BaAgI<sub>5</sub>Br in P1 | PET-OMAD-S (machine-learned potential) | V/N: 43.2 Å³ per atom
ScRuH in Pmma | r2SCAN | Bader volume averaged over Sc sites: 10.0 Å3 | Bader volume averaged over Ru sites: 21.2 Å3 | Bader volume averaged over H sites: 4.5 Å3
Ag<sub>3</sub>AuSe<sub>2</sub> in R32 | r2SCAN | enthalpy of formation: -0.11 eV atom⁻¹ [measured: Ag3AuSe2 (I4132): formation enthalpy = -77.17 kJ/mol, or -0.1333 eV/atom (powder, 298.15 K, EMF of solid-state galvanic cells)]
black zinc diphosphide, Se at the P position (SeP), 4e (0.38, 0.57, 0.72) | r²SCAN with HSE06 band edges | ZPL energy for electron capture by the +1 charge state: 0.80 eV | reorganisation energy λ for electron capture by a centre of charge +1: 0.23 eV | mean phonon energy E<sub>ph</sub> for capture of an electron by the +1 charge state: 29 meV | lower-bound estimate of the Huang–Rhys parameter S for electron trapping in charge state +1: 8.0 | classical NMP barrier (e⁻ capture, initial charge state +1): 0.35 eV | luminescence peak if a centre of charge +1 captures an electron radiatively: 0.57 eV
NaZnP in P4/nmm, at 300 K | r2SCAN | median MFP of heat-carrying phonons: 18 nm | median group velocity v<sub>g</sub> of the heat carriers: 2.5 km/s | median heat-carrier lifetime: 6.3 ps
IrPt<sub>2</sub>Al<sub>4</sub> in C2/m | r2SCAN | enthalpy of formation: -0.75 eV atom⁻¹
YFe<sub>2</sub>B<sub>2</sub>C in I4/mmm | r2SCAN | B–C nearest-neighbor distance: 1.47 Å | Fe–B nearest-neighbor distance: 2.19 Å | Y–C nearest-neighbor distance: 2.47 Å
WMoSeS<sub>3</sub> in P3m1, S vacancy (VS), growth environment in which the defect forms most readily, lattice site 1b (1/3, 2/3, 0.43) | r²SCAN+rVV10 with HSE06 band edges | formation energy in the 0 charge state with the Fermi level at the valence band maximum: 1.90 eV | formation energy in the -1 charge state with the Fermi level at the valence band maximum: 2.70 eV | formation energy in the -2 charge state with the Fermi level at the valence band maximum: 3.79 eV
β-Al0.25Ga1.75O3/β-AlIn0.25Ga0.75O3 on β-AlIn0.25Ga0.75O3(001) | a dielectric-dependent hybrid with spin–orbit coupling (remark: this method failed a lab check: barrier for holes) | valence band offset E<sub>v</sub>(β-Al<sub>0.25</sub>Ga<sub>1.75</sub>O<sub>3</sub>) − E<sub>v</sub>(β-AlIn<sub>0.25</sub>Ga<sub>0.75</sub>O<sub>3</sub>): 0.144 eV
NaAgGeBr4 in Imma | r²SCAN+rVV10 | V/N: 28.9 Å³ per atom
Cu2InGaS4 in I-4 | r2SCAN | u<sub>rms</sub>,∥c(Cu, 298 K): 0.122 Å | √⟨u_⊥c²⟩ of Cu at 298 K: 0.125 Å | u<sub>rms</sub>,∥c(In, 298 K): 0.098 Å | √⟨u_⊥c²⟩ of In at 298 K: 0.100 Å | u<sub>rms</sub>,∥c(Ga, 298 K): 0.092 Å | √⟨u_⊥c²⟩ of Ga at 298 K: 0.094 Å
SrMg<sub>2</sub>Sn in P4/nmm | r2SCAN | small-sphere absorption in water over the 400–700 nm range: 13 μm²/μm³ | small-sphere absorption in water over the 700–1350 nm range: 7.0 μm²/μm³
Cu<sub>2</sub>CrS<sub>4</sub> in I-42m | r²SCAN and r²SCAN+rVV10 | ordinary refractive index: 3.164 | refractive index for light polarized along the c axis: 2.629
YFeOSe<sub>2</sub> in C2/m | SevenNet-0 (machine-learned potential) | Debye temperature (elastic): 294.1 K
Ca3ZnO4 in P4/mmm, (112) surface, ending in CaO over CaZnO2 | r2SCAN | calculated band gap energy at the crystal face: 2.65 eV
K<sub>2</sub>PdPt<sub>2</sub>Te<sub>4</sub> in Fmmm | r2SCAN (remark: doubtful: the cell and its end members may not have kept one structure) | formation energy referenced to the Fmmm phases of K<sub>2</sub>Pt<sub>3</sub>Te<sub>4</sub> and K<sub>2</sub>Pd<sub>3</sub>Te<sub>4</sub>: 2.253 meV per atom
NaB<sub>6</sub>C<sub>6</sub>N<sub>12</sub>H<sub>30</sub>I in R-3 | r²SCAN+rVV10 shifted to the HSE06 gap | lowest photon energy with direct absorption coefficient α<sub>dir</sub> ≥ 1 μm⁻¹: 5.62 eV | calculated E<sub>onset</sub> − E<sub>g</sub>: 0.27 eV | lowest photon energy with direct absorption coefficient α<sub>dir</sub> ≥ 10 μm⁻¹: 5.96 eV | optical absorption coefficient for vertical transitions at a wavelength of 589 nm: 0.00 per μm | theoretical maximum power conversion efficiency of a 0.5 μm thick solar cell from direct absorption: 0.0 %
CaZn<sub>2</sub>F<sub>6</sub> in P-31m, at a temperature of 300 K | r2SCAN | lattice thermal conductivity (k<sub>L</sub>): 5.2 W/mK | phonon thermal conductivity of the isotopically pure crystal: 5.2 W/mK | polycrystalline lattice thermal conductivity (100 nm grain size): 3.9 W/mK | thermal diffusivity α (lattice only): 1.8 mm²/s | volumetric specific heat at constant volume: 2.79 MJ/(m³ K) | heat-capacity-weighted anharmonic phonon linewidth as a percentage of frequency: 3.1
ZrP<sub>2</sub>S<sub>6</sub> in P4<sub>2</sub>/m, As at the S position (AsS), 4j site at (0.18, 0.84, 0), most favorable growth conditions for the defect | r²SCAN with HSE06 band edges | formation energy in the +3 charge state with the Fermi level at the valence band maximum: 0.13 eV | formation energy in the +2 charge state with the Fermi level at the valence band maximum: 0.04 eV | formation energy in the +1 charge state with the Fermi level at the valence band maximum: 0.20 eV | formation energy in the 0 charge state with the Fermi level at the valence band maximum: 1.44 eV | formation energy in the -1 charge state with the Fermi level at the valence band maximum: 2.83 eV
YSn2 in Cmcm | r2SCAN | mean CLTE (100 K): 11.8 10⁻⁶/K | mean CLTE (200 K): 13.9 10⁻⁶/K | mean CLTE (300 K): 14.4 10⁻⁶/K | mean CLTE (400 K): 14.6 10⁻⁶/K | mean CLTE (500 K): 14.8 10⁻⁶/K | mean CLTE (700 K): 14.9 10⁻⁶/K
K<sub>3</sub>(CO<sub>3</sub>)<sub>2</sub> in Pnnm | r2SCAN | bulk modulus B<sub>0</sub>: 27 GPa
Tb<sub>3</sub>NS<sub>3</sub> in Pnma, at a temperature of 300 K | r2SCAN | κ<sub>L</sub> along a in a single 100 nm grain: 1.2 W/mK | phonon thermal conductivity in the b direction inside one 100 nm grain: 3.5 W/mK | intragranular κ<sub>lat</sub> along the c axis (grain size 100 nm): 0.93 W/mK
VSbSe<sub>3</sub> in Pnma | r²SCAN+rVV10 | valence band edge splitting ΔE<sub>v</sub> between spin channels: 0.39 eV | CBM offset between the two spin channels: 0.34 eV
GdCu4Al8 in I4/mmm | r2SCAN | Gd 5d orbital occupancy per atom: 2.7 | occupied Gd 5d band center relative to the Fermi level: -2.86 eV | Gd 4f orbital occupancy per atom: 7.0 | occupied Gd 4f band center relative to the Fermi level: -5.41 eV | Cu 3d orbital occupancy per atom: 9.7 | occupied Cu 3d band center relative to the Fermi level: -4.39 eV